DFT results

Ga2MnNb (P4/mmm) | r²SCAN | magnitude of C_Q(Mn): 42.5 MHz | max. NQR freq. (Mn): 12.8 MHz | electric field gradient V_zz at Ga: -7.67 ×10²¹ V/m² | asymmetry parameter η of the Ga EFG tensor: 0.81 | magnitude of C_Q(Ga): 31.7 MHz | max. NQR freq. (Ga): 17.5 MHz
AlPt2Hf2Sb (I-42d) | HSE06 + spin-orbit coupling | undoped electrical conductivity over relaxation time along the a axis at 600 K: 4.3e-05 ×10¹⁸ per Ω m s | undoped electrical conductivity over relaxation time along the a axis at 900 K: 0.0047 ×10¹⁸ per Ω m s | intrinsic electrical conductivity in the c direction divided by the relaxation time at 600 K: 3.6e-05 ×10¹⁸ per Ω m s | intrinsic electrical conductivity in the c direction divided by the relaxation time at 900 K: 0.0039 ×10¹⁸ per Ω m s
Ni2TbB2C (I4/mmm) | r²SCAN | electronic DOS at the Fermi energy: 0.51 per eV per atom
Bi2Ba5OTe (P4/mmm) | r2SCAN+rVV10 | ratio of bulk modulus to shear modulus: 1.74 | longitudinal acoustic velocity: 3.21 km s⁻¹ | shear wave velocity: 1.83 km s⁻¹ | average acoustic velocity: 2.04 km s⁻¹ | θ_Debye: 179 K | minimum phonon thermal conductivity: 0.33 W/m-K
SnAuF6 (P-1) | r2SCAN+rVV10 and HSE06 | maximum polar-mode LO frequency ω_LO: 661 cm^-1
GaPd3Ba2 (Cmcm) | r²SCAN | average volume per atom: 26.3 Å3/atom
film of CaSi on GaN (10-10) | r2SCAN with HSE06 band edges (remark: this method failed its lab check) | n-type Schottky barrier height: 0.67 eV | p-type Schottky barrier height: 2.48 eV
Ga2Ba3Ge4 (P-62m) | r²SCAN | average volume per atom: 27.7 Å3/atom
amorphous Fe0.8B0.12Si0.08 alloy | r²SCAN (remark: a learned potential made the glass) | harmonic lattice specific heat C_V at 100 K: 0.236 J g⁻¹ K⁻¹ | harmonic lattice specific heat C_V at 150 K: 0.335 J g⁻¹ K⁻¹ | harmonic lattice specific heat C_V at 200 K: 0.393 J g⁻¹ K⁻¹ | harmonic lattice specific heat C_V at 250 K: 0.429 J g⁻¹ K⁻¹ | harmonic lattice specific heat C_V at 300 K: 0.452 J g⁻¹ K⁻¹ | harmonic lattice specific heat C_V at 400 K: 0.477 J g⁻¹ K⁻¹
C18H16MnN5O4 (P-1) | r2SCAN+rVV10 | magnetic transition temperature from mean-field theory (MFT): 85 K | paramagnetic Curie temperature θ_p: -85 K | bandwidth of spin-wave excitations: 11 meV | highest magnon speed: 11 km s⁻¹
yttrium oxyfluoride (YOF) (Pnma), magnesium incorporated on the yttrium sublattice, growth conditions giving the lowest defect formation energy | r2SCAN with HSE06 band edges (remark: further charges may be stable) | defect formation energy with E_F halfway between the VBM and CBM: 0.40 eV
SnAl2S (I-42d) | HSE06 | enthalpy of formation: -0.33 eV/atom
Nb2CoRa3O9 (P-3m1) | r2SCAN+U | m_h (∥ ab): 9.2 mₑ | m*_h,∥c: 16 mₑ
W2Ta (Fd-3m) | r2SCAN+rVV10 (remark: doubtful: it includes the strain energy of another functional's geometry) | enthalpy of formation: 0.07 eV/atom
GeSi (P-6m2), at 600 K | r²SCAN | frequency at 50% cumulative lattice thermal conductivity: 64 cm^-1 | frequency at 90% cumulative lattice thermal conductivity: 135 cm^-1
Pu3PaRb3Se8 (R-3m) | r2SCAN+rVV10 | on-site magnetic moment m_Pa: 0.92 μ_B | on-site magnetic moment m_Pu: 4.85 μ_B
MnCs2Cl4F2 (I4/mmm) | r2SCAN+U+rVV10 | separation of the two highest valence bands in the VBM spin channel: 0.40 eV
Cr5SnS8 (Cm) | r²SCAN | shortest Cr–S bond length: 2.34 angstrom | shortest Sn–S bond length: 2.72 angstrom
anorpiment (As2S3) (P-1) | r2SCAN+rVV10 | electron effective mass along a direction 11° from [001]: 0.51 mₑ | conduction-band effective mass 34° off the bc-plane normal: 1.3 mₑ | electron effective mass at 38° from the normal to the ac plane: 2.4 mₑ
MgCu2SiTeSe3 (Cm), lithium incorporated on the magnesium sublattice, growth conditions giving the lowest defect formation energy | r2SCAN with HSE06 band edges | E_f(q = 0, E_F = E_VBM): 0.46 eV | E_f(q = -1, E_F = E_VBM): 0.54 eV
Zr2S3 (P21/m) | r²SCAN | density: 4.49 g cm⁻³ | decomposition energy ΔE_d (compound minus competing phases): -14 meV per atom | cohesive energy: 5.92 eV/atom | DOS at the Fermi level: 0.31 per eV per atom; vs measured: Zr2S3 (cubic): density 4.29 g/cm³ (theoretical density)
HfLi2Rb2Se4 (C222) | vdW-DF2 | directionally averaged hole effective mass (harmonic mean): 1.027 mₑ
Ir4Ce2GeSi3 (P-4m2), Ir-193 Moessbauer spectrometry | r²SCAN | ⟨δ⟩ relative to Ir metal: 0.57 mm/s
LuCeLi2F8 (I-4) | HSE06 | calculated direct band gap: 4.87 eV
Ga4PtSr (Cmcm) | r²SCAN | plasma energy: 4.62 eV | RMS Fermi velocity: 7.30 ×10⁵ m/s | product of resistivity and mean free path: 18.1 ×10⁻¹⁶ Ω m² | ω_p,min: 3.73 eV | highest plasma frequency ω_p in any direction: 5.48 eV | product of bulk resistivity and mean free path (ρ_0λ) along the optimal axis: 13.1 ×10⁻¹⁶ Ω m²
Zr2SeS2 (10-1) (C2/m) | r²SCAN | surface energy γ: 0.51 J/m^2
fluorite-type barium chloride, mobile holes (h⁺) | r2SCAN + spin-orbit coupling | Seebeck coefficient α for a doping density of 1e+18/cm³ at 300 K: 727 μV/K | Seebeck coefficient α for a doping density of 1e+19/cm³ at 300 K: 530 μV/K | Seebeck coefficient α for a doping density of 1e+20/cm³ at 300 K: 336 μV/K | Seebeck coefficient α for a doping density of 1e+21/cm³ at 300 K: 172 μV/K
Ca2SrO3 (001) (Immm) | r²SCAN | VBM depth below vacuum: 4.02 eV
Ta (110)/LiTaO3 (11−20) stack | r2SCAN+rVV10 (remark: this method failed a lab check: a work of adhesion's change between two substrates) | contact angle θ: 96.5 °
rock-salt LaSe (Fm-3m) | r2SCAN+rVV10 | average volume per atom: 28.1 Å3/atom; vs measured: volume 27.82 Å³/atom (diffraction)
Sc3Rh (Pnma) | r²SCAN | mean Bader charge on scandium atoms: 1.06 e | mean Bader charge on rhodium atoms: -3.18 e
Cd3Ir2H12 (P1) | r2SCAN + spin-orbit coupling | band gap E_g including spin-orbit coupling (r2SCAN): 2.91 eV